hexagonal strontium tin germanide SrSnGe (space group P-6m2) / PET-OMat-S (machine-learned potential) / lowest q = 0 optical phonon frequency ν_opt (minus sign if imaginary): -38.96 1/cm
hcp elemental magnesium (space group P6_3/mmc), under 2 GPa pressure / MEAM (force field) / lowest q = 0 optical phonon frequency ν_opt (minus sign if imaginary): 145.2 1/cm
Hf2ZrC2N (space group P3m1) / PET-OMAD-S (machine-learned potential) / lowest q = 0 optical phonon frequency ν_opt (minus sign if imaginary): 112.8 1/cm
orthorhombic potassium lead arsenide K2PbAs2 (space group Ibam), in the K2GeAs2 lattice / PBE / lowest q = 0 optical phonon frequency ν_opt (minus sign if imaginary): 50.16 1/cm
trigonal AlB2N2P (space group P3m1), under biaxial strain of -0.75% in the (0001) plane / PBEsol / lowest q = 0 optical phonon frequency ν_opt (minus sign if imaginary): 163.7 1/cm
rhombohedral cadmium carbodiimide (space group R-3m), under 10 GPa pressure / PBEsol / lowest q = 0 optical phonon frequency ν_opt (minus sign if imaginary): 239.7 1/cm
tetragonal hafnium titanium niobium nitride HfTiNbN3 (space group I4mm) / PET-MAD-S 1.6 (machine-learned potential) / lowest q = 0 optical phonon frequency ν_opt (minus sign if imaginary): 105.2 1/cm
tetragonal tantalum niobium carbide Ta2NbC3 (space group I4/mmm) / r²SCAN / lowest q = 0 optical phonon frequency ν_opt (minus sign if imaginary): 137.0 1/cm
α-molybdenum diboride / LDA / lowest q = 0 optical phonon frequency ν_opt (minus sign if imaginary): 295.4 1/cm
IrCuAl2 (space group P4/mmm) / PBEsol / lowest q = 0 optical phonon frequency ν_opt (minus sign if imaginary): 120.9 1/cm / ρ_ph(300 K) in the ab plane: 12.31 μΩ-cm / phonon-limited electrical resistivity ρ_c at room temperature: 10.45 μΩ-cm / electron mean free path (EMFP) at room temperature: 17.06 nm
graphite (C) (space group P63/mmc), +1% biaxial strain in the (0001) plane, other dimensions held / rev-vdW-DF2 / lowest q = 0 optical phonon frequency ν_opt (minus sign if imaginary): 45.76 1/cm
AlB2-type NbB2 (space group P6/mmm), -2% uniaxial strain along [11-20] / r²SCAN / lowest q = 0 optical phonon frequency ν_opt (minus sign if imaginary): 410.4 1/cm / e-ph coupling constant: 0.797 / electron mean free path (EMFP) at room temperature: 6.688 nm; vs observed: unstrained NbB2 (P6/mmm): electron–phonon coupling constant 0.36 (polycrystal, by McMillan's formula, McMillan formula from calorimetric Tc and Debye temperature)
anatase (titanium(IV) oxide), under biaxial strain of -1% in the (001) plane / PBEsol / lowest q = 0 optical phonon frequency ν_opt (minus sign if imaginary): 154.7 1/cm / direction-averaged lattice contribution to the thermal conductivity at room temperature: 9.363 W/(m·K) / 300 K lattice thermal conductivity (LTC) transverse to the c axis: 11.22 W/(m·K) / c-axis phonon thermal conductivity κ_ph at room temperature: 5.653 W/(m·K) / isotropic average of the lattice thermal conductivity tensor at room temperature in the absence of isotopic disorder: 9.394 W/(m·K); vs observed: TiO2 (I41/amd): thermal conductivity 13.9 W/(m K) (film, 345 nm, in the basal plane, 295 K, beam-offset time-domain thermoreflectance), thermal conductivity 4.3 W/(m K) (film, 345 nm, along c, 295 K, time-domain thermoreflectance); TiO2 (anatase, I41/amd): thermal conductivity 5.7 W/(m K) (300 nm polycrystalline sputtered film, through-thickness, electrical conductivity below 3 S/m, pulsed light heating thermoreflectance)
trigonal ordered In0.5Al0.5P (space group P3m1), in the GaAlP2 lattice / RPBE / lowest q = 0 optical phonon frequency ν_opt (minus sign if imaginary): 61.02 1/cm
tetragonal ordered Sc0.5In0.5N (space group P-4m2) / MACE-MPA-0 (machine-learned potential) / lowest q = 0 optical phonon frequency ν_opt (minus sign if imaginary): 148.3 1/cm
cubic strontium titanium oxide (space group Pm-3m), under biaxial strain of +4.5% in the (001) plane / rigid-ion Morse (force field) / lowest q = 0 optical phonon frequency ν_opt (minus sign if imaginary): 144.3 1/cm